DFT results

| Compound | Space group | System | Theory | Lowest direct Eg^QP (G0W0 from r2SCAN) [eV] | Difference between the direct and fundamental band gaps (G0W0 from r2SCAN) [eV] | experiment |
|---|---|---|---|---|---|---|
| Cs2TiN2 | Ibam | start: r²SCAN | G0W0 from r2SCAN | 2.40 | 0.23 | - |
| AcCaLiN2 | P3m1 | - | G0W0 from r2SCAN | 2.76 | 0.00 | - |
| LaAcO2Te | Cmcm | start: r²SCAN | G0W0 from r2SCAN | 3.71 | 0.09 | - |
| vacancy-ordered double perovskite rubidium hexabromostannate(IV) | - | - | G0W0 from r2SCAN | 3.51 | 0.00 | - |
| As2Mg2Sr | P-3m1 | start: r²SCAN | G0W0 from r2SCAN | 2.75 | 0.34 | - |
| ordered K0.5Na0.5NbO3 | Imm2 | - | G0W0 from r2SCAN | 3.79 | 0.00 | - |
| AgCoP2Se6 | C2/c | - | G0W0 from r2SCAN | 1.59 | 0.05 | - |
| CaS2Sb2Se2 | R-3m | start: r²SCAN | G0W0 from r2SCAN | 1.16 | 0.00 | - |
| LiN2V | Pna21 | start: r²SCAN | G0W0 from r2SCAN | 2.65 | 0.39 | - |
| KAlTiO4 | P63 | - | G0W0 from r2SCAN | 7.72 | 0.00 | - |
| tantalum oxide phosphate | Pna21 | start: r²SCAN | G0W0 from r2SCAN | 5.50 | 0.02 | - |
| β-BiKSe2 | - | start: r²SCAN | G0W0 from r2SCAN | 2.33 | 0.37 | BiKSe2 (alloy, Fm-3m): band gap 0.84 eV (diffuse reflectance) |
| AlPS4 | P-42c | - | G0W0 from r2SCAN | 5.16 | 0.13 | - |
| Sc2Se4Zn | Pnma | start: r²SCAN | G0W0 from r2SCAN | 2.58 | 0.00 | Sc2Se4Zn (Fd-3m): band gap 1.33 eV (powder, band-to-band photoluminescence peak) |
| Na3VO4 | Pmn21 | - | G0W0 from r2SCAN | 7.09 | 0.05 | - |
| Tl2HgGeTe4 | I-42m | start: r²SCAN | G0W0 from r2SCAN | 0.91 | 0.36 | - |
| ordered RbMg0.5Cd0.5I3 | Fm-3m | start: r²SCAN | G0W0 from r2SCAN | 2.38 | 0.00 | - |
| BrCl2Ge2Li | P-3m1 | start: r²SCAN | G0W0 from r2SCAN | 1.42 | 0.00 | - |
| Cs2O11V4 | Pmm2 | - | G0W0 from r2SCAN | 4.40 | 0.10 | - |
| lithium beryllium phosphate | I-4 | - | G0W0 from r2SCAN | 10.89 | 0.50 | - |
| AlBO8Rb2Ti2 | P3 | start: r²SCAN | G0W0 from r2SCAN | 6.78 | 0.00 | - |
| orthorhombic magnesium silicon nitride | Pna21 | - | G0W0 from r2SCAN | 6.73 | 0.45 | MgSiN2 (Pna21): smallest direct gap 6.35 eV (film, optical transmittance) |
| ordered Cd0.5Zn0.5Se | R3m | start: r²SCAN | G0W0 from r2SCAN | 2.01 | 0.00 | Cd0.5Zn0.5Se (alloy, F-43m): band gap 2.1 eV (experimental value quoted from Adachi's 2009 compilation) |